First-principles data

Formula & Symmetry & System & Method & Remark & Computed band gap [eV] & measured \\
\hline
Ba$_2$AgIO$_6$ & I4/m & - & HSE06 & - & 1.9 & - \\
Cd$_3$STe$_2$ & I-4m2 & - & PBEsol+D3 & - & 0.7 & - \\
RbBaPaZrO6 & P4/nmm & - & HSE06 & - & 4.5 & - \\
SrBaI$_4$ & P2/m & - & HSE06 & - & 4.4 & - \\
PbGeS$_2$ & Pmc2$_1$ & - & HSE06 & - & 1.5 & - \\
TiZrS$_4$ & P2/m & - & HSE06 & - & 1.1 & - \\
Na2AlBS4 & P2/c & - & HSE06 & - & 3.9 & - \\
face-centered cubic metallic silver & - & shear strain of +3% between the [110] and [001] directions & PBEsol & - & 0.0 & unstrained Ag (Fm-3m): band gap 0 eV (a metal, no gap) \\
Sc2Ti2O5Se2 & I4/mmm & - & HSE06 & - & 1.3 & - \\
Li$_2$IBr & P4/mmm & - & PBE0@PBE & - & 6.3 & - \\
ZrO2 & P42/nmc & +3% biaxial strain in the (001) plane & PBEsol & - & 3.4 & unstrained ZrO2 (tetragonal, P42/nmc): band gap 5.8 eV \\
BiC2O3 & C2/m & - & HSE06 & - & 3.4 & - \\
Ga3PSe3 & Cm & - & HSE06 & - & 1.8 & - \\
tantalum monoarsenide (TaAs) & I4$_1$md & constrained to the TaP lattice & TPSS & - & 0.0 & - \\
BiBTeO$_5$ & P1 & - & HSE06 & - & 3.6 & - \\
Sn$_4$AuCs$_3$ & P-4m2 & - & HSE06 & - & 0.8 & - \\
CsTbS2 & R-3m & - & HSE06 & 4f levels left out & 2.9 & - \\
alpha-titanium nitride iodide & - & - & HSE06+D3 & - & 0.5 & - \\
CsK2As7P4 & P-1 & - & r2SCAN+rVV10 & - & 1.7 & - \\
BiK$_3$F$_6$ & R3 & - & HSE06 & - & 6.3 & - \\
brucite (MgH$_2$O$_2$) & - & under uniaxial strain of +0.5% in the [11-20] direction & GW (G0W0@PBE) & - & 7.4 & - \\
SnS2 & Pnnm & - & HSE06 & - & 1.0 & SnS2 (2H polytype, hexagonal layered, P-3m1): band gap 2.48 eV (single crystal, 0 K, FTIR optical absorption) \\
Rb2LiRhH6 & P-3m1 & - & HSE06 & - & 4.7 & - \\
AlBP2 & P3m1 & - & GW (G0W0@PBE) & - & 1.1 & - \\